Li2O2 (space group P42/mnm)
functional: HSE06
calculated band gap: 5.4 eV
measured: Li2O2 (P63/mmc): optical gap 3.0 eV (powder, 295 K, UV/Vis diffuse reflectance)

MoNb₃Ti₂C₆ (space group C2/m)
functional: r2SCAN
shear modulus of elasticity: 208 GPa
Young's modulus (Y): 507 GPa